Calculated properties

- triclinic Hg2HfCl6 in P-1: rev-vdW-DF2 magnetic moment 0.00 μB/atom
- rock-salt KH, keeping the RbH lattice: DFT-PBEsol average nearest-neighbor distance 2.963 angstrom, average distance from the K site to its 6 nearest neighbors 2.963 angstrom
- cristobalite-like BPO4, (100)-plane biaxial strain: -1.5%: DFT-PBEsol (remark: without LO-TO splitting) top zone-centre optical mode 1099 cm^-1
- K3As in Fm-3m: r²SCAN+rVV10 computed energy band gap 1.24 eV
- TlSbP2S6 in P21: G₀W₀@r²SCAN (with r²SCAN's spin-orbit coupling added) computed lowest direct G₀W₀ quasiparticle gap including SOC 3.03 eV, computed Eg,dir − Eg (G0W0+SOC) 0.08 eV
- hexagonal Rh3InPb2 in P6/mmm: r²SCAN+rVV10 ωp (maximum over directions) 6.52 eV, difference between the maximum and minimum plasma frequencies 4.18 eV
- orthorhombic BaRuRhN in Pmmm: DFT (r2SCAN) volume per atom 20.3 Å3/atom
- tetragonal Rb2PbTa2O7 in I4/mmm: hybrid DFT (HSE06) computed energy band gap 3.50 eV
- tetragonal Pt3Ga in I4/mmm: DFT (r2SCAN) magnetic moment 0.00 μB/atom
- hexagonal LaPdZn in P-62m: DFT (r2SCAN) ρ 7.89 g/cm³, energy relative to competing phases 12 meV atom⁻¹, cohesion energy 3.88 eV atom⁻¹, electronic DOS g(EF) 0.67 per eV per atom
- rock-salt SrSe in Fm-3m: PBEsol on HSE06 bands + SOC isotropic average of the electron mobility at T = 300 K 53.14 cm²/(V s)
- monoclinic Sr2Co2O5 in Cc: r²SCAN+U maximum local magnetic moment 2.83 μB, Js 0.00 T; vs lab value: SrCoO2.5 (Ima2): ordered moment 3.12 μB (for Co, give or take 0.13, the larger of two, on the octahedral site, at 10 K, by neutron diffraction, on a powder)